First-principles data

Q: What does r²SCAN+U give for Mn3O6Ti [P1]?
A: The valence band effective density of states N_v at 300 K is 1.7e+20 cm^-3, the splitting between the top valence band and the next same-spin band is 0.03 eV and the energy spacing ΔE between the α- and β-spin valence-band tops is 2.08 eV.

Task: estimate the r2SCAN result for Na2Li2NpO4 [C2/m].
Answer: average electron effective mass 5.60 m0

Q: What does mBEEF give for chalcopyrite N2SiZn (external pressure of 15 GPa)?
A: The calculated band-gap energy is 4.0 eV.

Q: What does HSE06 give for Al3Co2Ti3 [P4/mmm]?
A: The calculated band-gap energy is 0.0 eV.

Q: What does r²SCAN+rVV10 give for NaS2Y [R-3m]?
A: The volume per atom is 22 Å3/atom.
Measurements on NaS2Y (R-3m) find a volume of 22.49 Å³/atom (302 K, diffraction).

Q: What does HSE06 give for a (110)-oriented La5NS4 surface [I4/mmm] (film 11.5 angstroms in thickness)?
A: The calculated band-gap energy is 0.0 eV.

Task: estimate the r2SCAN result for Cu2Ni3Y [P6/mmm] (remark: metallic, and in good metals electrons carry most of the heat).
Answer: B/G 2.25, longitudinal elastic wave velocity (v_l) 5.51 km/s, transverse sound velocity 2.91 km/s, average elastic wave velocity v_m 3.26 km/s, θ_Debye 406 K and κ_ph,min 1.1 W m-1 K-1

Q: What does r2SCAN give for GeHf3O8 [I-42m]?
A: The enthalpy of formation is -3.3 eV per atom.

Q: What does r2SCAN give for BaCa2Zn [P4mm]?
A: The V_zz at the Ba nucleus is -6.39 ×10²¹ V/m², the asymmetry parameter of the electric field gradient at Ba is 0.00, the Ba NQCC (absolute value) is 36.5 MHz and the highest NQR transition frequency for Ba is 18.2 MHz.

Q: What does r2SCAN give for IrV5 [Cmmm] (-1.5% equibiaxial strain in (100))?
A: The cell parameter a is 4.366 Å, the b is 12.34 Å, the c is 2.914 Å, the ρ_calc is 9.453 g/cc, the mean nearest-neighbour distance is 2.503 Å and the smallest first-neighbour distance of vanadium is 2.485 Å.

Q: What does r2SCAN give for K2O3Pb [Pnma]?
A: The electron effective mass along a is 0.39 m0, the electron effective mass along c is 0.63 m0 and the electron effective mass along b is 0.64 m0.

Q: What does DD-RSH-CAM with spin-orbit coupling give for cubic TeZn?
A: The calculated band-gap energy is 2.5 eV.
When TeZn (F-43m) is measured, the band gap is 2.25 eV (zinc blende).

Task: estimate the HSE06 result for CoRuTaZn [F-43m] (remark: doubtful).
Answer: calculated direct gap E_g,dir 0.243 eV

Q: What does r²SCAN+rVV10 give for GeS3Se [Pbcm]?
A: The enthalpy of formation is -0.2 eV per atom.

Q: What does r²SCAN+rVV10 give for As3Se4 [C2/m]?
A: The magnetization M is 0.0 μB/atom.

Task: estimate the r2SCAN result for K4O21Te2U5 [P-1].
Answer: V_zz at the Te nucleus -47.9 ×10²¹ V/m² and asymmetry parameter of the electric field gradient at Te 0.27

Task: estimate the r2SCAN result for Hf2MgSc [P4mm].
Answer: Sc 3d orbital occupancy per atom 1.9, occupied Sc 3d band center relative to the Fermi level -1.00 eV, Hf 5d orbital occupancy per atom 3.2 and occupied Hf 5d band center relative to the Fermi level -1.59 eV

Q: What does r²SCAN+U+rVV10 give for AlBr6Cu2 [C2/m]?
A: The volume per atom is 28 Å3/atom.

Task: estimate the PBEsol result for a (111)-oriented CeCs2I6 surface [Fm-3m] (film 20.3 angstroms in thickness).
Answer: E_vac − E_VBM 5.8 eV

Q: What does r2SCAN give for YGeSb [Cmcm]?
A: The Re ε_r at 633 nm wavelength is 0.73 and the imaginary dielectric function ε_2(633 nm) is 15.

Q: What does GW (G0W0@HSE06) give for Ge2Sb2Se5 [Cm] (under uniaxial strain of +0.5% in the [100] direction) (remark: doubtful)?
A: The calculated band-gap energy is 0.2 eV.

Q: What does r²SCAN+U give for Fe3O24P6SbSr2 [R3]?
A: The volume per atom is 13 Å3/atom.

Q: What does r²SCAN with HSE06 band edges give for a Cd vacancy in CdCu2GeS3Se [Cm] (optimal growth conditions for forming the defect) (remark: further charges may be stable)?
A: The formation energy at the VBM for charge state 0 is 1.91 eV and the formation energy at the VBM for charge state -2 is 2.47 eV.

Q: What does r2SCAN give for Ag3Sr2Zn2 [C2/m]?
A: The ρλ figure of merit along the worst transport axis is 21.2 ×10⁻¹⁶ Ω m².